Calculated properties

According to r²SCAN, Ba5InSi2 (barium indium silicide) (I4/mcm) has a distance to the convex hull of 4 meV atom⁻¹, a cohesive energy Ec of 3.22 eV/atom, a DOS(EF) of 0.48 per eV per atom, an unenhanced Sommerfeld coefficient γ of 8.96 mJ/(mol K²) and a volumetric mass density of 4.37 g/cm^3. At the r²SCAN level, intermetallic La2NiGa6 (Fm-3m) shows a distance to the convex hull of 75 meV atom⁻¹, a cohesive energy Ec of 3.89 eV/atom, a DOS(EF) of 0.34 per eV per atom, an unenhanced Sommerfeld coefficient γ of 7.20 mJ/(mol K²) and a volumetric mass density of 7.09 g/cm^3. At the r²SCAN level, AlCNTi3 MAX phase (P-3m1) shows a distance to the convex hull of 19 meV atom⁻¹, a cohesive energy Ec of 6.20 eV/atom, a DOS(EF) of 0.44 per eV per atom, an unenhanced Sommerfeld coefficient γ of 6.18 mJ/(mol K²) and a volumetric mass density of 4.43 g/cm^3. Experiment gives AlCNTi3 (312 MAX phase, P63/mmc) a density of 4.5 g/cm³. At the r²SCAN level, intermetallic Ag12ZnAl6 (R-3) shows a distance to the convex hull of 32 meV atom⁻¹, a cohesive energy Ec of 3.05 eV/atom, a DOS(EF) of 0.24 per eV per atom, an unenhanced Sommerfeld coefficient γ of 10.6 mJ/(mol K²) and a volumetric mass density of 8.11 g/cm^3. According to r²SCAN, AgMn2S4 (silver manganese sulfide) (Fd-3m) has a distance to the convex hull of 0.0 meV atom⁻¹, a cohesive energy Ec of 3.72 eV/atom, a DOS(EF) of 0.37 per eV per atom, an unenhanced Sommerfeld coefficient γ of 6.16 mJ/(mol K²) and a volumetric mass density of 4.32 g/cm^3. According to r²SCAN, intermetallic Y5AlSn2 (I4/mcm) has a distance to the convex hull of 97 meV atom⁻¹, a cohesive energy Ec of 4.45 eV/atom, a DOS(EF) of 0.63 per eV per atom, an unenhanced Sommerfeld coefficient γ of 11.84 mJ/(mol K²), a volumetric mass density of 5.17 g/cm^3 and a ΔHf (incl. SOC) of -0.608 eV/atom. At the r2SCAN+rVV10 level, Sr11Sb10 (strontium antimonide) (I4/mmm) shows a distance to the convex hull of 14 meV atom⁻¹, a cohesive energy Ec of 3.54 eV/atom, a DOS(EF) of 0.31 per eV per atom, an unenhanced Sommerfeld coefficient γ of 15.1 mJ/(mol K²), a volumetric mass density of 5.08 g/cm^3 and a ΔHf (incl. SOC) of -1.188 eV/atom. According to r²SCAN, NbMn2 (P63/mmc) has a distance to the convex hull of 0.0 meV atom⁻¹, a cohesive energy Ec of 4.35 eV/atom, a DOS(EF) of 0.78 per eV per atom, an unenhanced Sommerfeld coefficient γ of 5.49 mJ/(mol K²) and a volumetric mass density of 7.65 g/cm^3. According to r²SCAN, Ca2Cu4GaGe3 (calcium copper gallium germanide) (P-4m2) has a distance to the convex hull of 18 meV atom⁻¹, a cohesive energy Ec of 3.81 eV/atom, a DOS(EF) of 0.37 per eV per atom, an unenhanced Sommerfeld coefficient γ of 8.7 mJ/(mol K²) and a volumetric mass density of 6.02 g/cm^3. At the r²SCAN level, intermetallic BaMgIn2Sn (Imm2) shows a distance to the convex hull of 43 meV atom⁻¹, a cohesive energy Ec of 2.86 eV/atom, a DOS(EF) of 0.26 per eV per atom, an unenhanced Sommerfeld coefficient γ of 3.05 mJ/(mol K²), a volumetric mass density of 5.66 g/cm^3 and a ΔHf (incl. SOC) of -0.507 eV/atom. According to r²SCAN, TaV3C (Pnma) has a distance to the convex hull of 41 meV atom⁻¹, a cohesive energy Ec of 6.29 eV/atom, a DOS(EF) of 0.55 per eV per atom, an unenhanced Sommerfeld coefficient γ of 6.50 mJ/(mol K²), a volumetric mass density of 9.47 g/cm^3 and a ΔHf (incl. SOC) of -0.370 eV/atom. At the r²SCAN level, CoEu2O2S2Zn (P3m1) shows a distance to the convex hull of 16 meV atom⁻¹, a cohesive energy Ec of 4.77 eV/atom, a DOS(EF) of 0.41 per eV per atom, an unenhanced Sommerfeld coefficient γ of 7.76 mJ/(mol K²) and a volumetric mass density of 6.13 g/cm^3. According to r²SCAN, SrAcGa3 (Cmcm) has a distance to the convex hull of 4 meV atom⁻¹, a cohesive energy Ec of 3.42 eV/atom, a DOS(EF) of 0.54 per eV per atom, an unenhanced Sommerfeld coefficient γ of 6.40 mJ/(mol K²), a volumetric mass density of 6.20 g/cm^3 and a ΔHf (incl. SOC) of -0.653 eV/atom. According to r²SCAN, intermetallic LaZr2Co9 (R-3m) has a distance to the convex hull of 88 meV atom⁻¹, a cohesive energy Ec of 4.90 eV/atom, a DOS(EF) of 0.94 per eV per atom, an unenhanced Sommerfeld coefficient γ of 26.5 mJ/(mol K²) and a volumetric mass density of 8.31 g/cm^3. At the r²SCAN level, intermetallic MgZrZnAl (Pmmm) shows a distance to the convex hull of 55 meV atom⁻¹, a cohesive energy Ec of 3.45 eV/atom, a DOS(EF) of 0.35 per eV per atom, an unenhanced Sommerfeld coefficient γ of 3.28 mJ/(mol K²) and a volumetric mass density of 4.78 g/cm^3. At the r²SCAN level, Zr8Co2N (zirconium cobalt nitride) (C2/m) shows a distance to the convex hull of 30 meV atom⁻¹, a cohesive energy Ec of 5.90 eV/atom, a DOS(EF) of 0.99 per eV per atom, an unenhanced Sommerfeld coefficient γ of 25.6 mJ/(mol K²) and a volumetric mass density of 6.89 g/cm^3. According to r²SCAN, Ag2AuSb (P4/mmm) has a distance to the convex hull of 94 meV atom⁻¹, a cohesive energy Ec of 2.89 eV/atom, a DOS(EF) of 0.30 per eV per atom, an unenhanced Sommerfeld coefficient γ of 2.80 mJ/(mol K²), a volumetric mass density of 11.49 g/cm^3 and a ΔHf (incl. SOC) of 0.047 eV/atom. At the r²SCAN level, intermetallic Ti2Co3Ni3 (Pmmm) shows a distance to the convex hull of 22 meV atom⁻¹, a cohesive energy Ec of 5.00 eV/atom, a DOS(EF) of 0.32 per eV per atom, an unenhanced Sommerfeld coefficient γ of 6.00 mJ/(mol K²) and a volumetric mass density of 8.13 g/cm^3. At the r²SCAN level, intermetallic Sc3Ni2Cu2 (C2/m) shows a distance to the convex hull of 106 meV atom⁻¹, a cohesive energy Ec of 4.43 eV/atom, a DOS(EF) of 0.58 per eV per atom, an unenhanced Sommerfeld coefficient γ of 9.52 mJ/(mol K²) and a volumetric mass density of 5.67 g/cm^3. At the r2SCAN+rVV10 level, intermetallic Ba2Pd5Bi3 (Ibam) shows a distance to the convex hull of 47 meV atom⁻¹, a cohesive energy Ec of 4.02 eV/atom, a DOS(EF) of 0.65 per eV per atom, an unenhanced Sommerfeld coefficient γ of 15.4 mJ/(mol K²), a volumetric mass density of 9.65 g/cm^3 and a ΔHf (incl. SOC) of -0.559 eV/atom. At the r²SCAN level, Nb3Bi (Pm-3n) shows a distance to the convex hull of 0.0 meV atom⁻¹, a cohesive energy Ec of 5.44 eV/atom, a DOS(EF) of 0.31 per eV per atom, an unenhanced Sommerfeld coefficient γ of 2.88 mJ/(mol K²), a volumetric mass density of 10.56 g/cm^3 and a ΔHf (incl. SOC) of -0.009 eV/atom. At the r²SCAN level, B19 AuCd (Pmma) shows a distance to the convex hull of 0.0 meV atom⁻¹, a cohesive energy Ec of 2.46 eV/atom, a DOS(EF) of 0.25 per eV per atom, an unenhanced Sommerfeld coefficient γ of 1.20 mJ/(mol K²), a volumetric mass density of 13.65 g/cm^3 and a ΔHf (incl. SOC) of -0.207 eV/atom. When AuCd (Pm-3m) is measured, the formation enthalpy is -37.8 kJ/mol. When AuCd (trigonal, P31m) is measured, the density is 14.02 g/cm³ (298 K, X-ray density, X-ray diffraction). At the r²SCAN level, intermetallic Pd4Pt4In (I4/mmm) shows a distance to the convex hull of 1 meV atom⁻¹, a cohesive energy Ec of 4.86 eV/atom, a DOS(EF) of 1.00 per eV per atom, an unenhanced Sommerfeld coefficient γ of 21.24 mJ/(mol K²), a volumetric mass density of 15.75 g/cm^3 and a ΔHf (incl. SOC) of -0.240 eV/atom. At the r²SCAN level, intermetallic Y2Rh3PtIn2 (P3m1) shows a distance to the convex hull of 100 meV atom⁻¹, a cohesive energy Ec of 5.16 eV/atom, a DOS(EF) of 0.52 per eV per atom, an unenhanced Sommerfeld coefficient γ of 9.76 mJ/(mol K²), a volumetric mass density of 9.68 g/cm^3 and a ΔHf (incl. SOC) of -0.774 eV/atom.